First-principles data

[r2SCAN+D3(BJ)] Ti3SeS5 (R3): lowest zone-center optical phonon frequency (negative if imaginary) = 98.93 cm⁻¹
[PBEsol] titanium diselenide (P42/mnm): volume per atom = 21.9 A^3/atom; vs experiment: TiSe2 (P-3m1): volume = 21.60 Å³/atom (diffraction)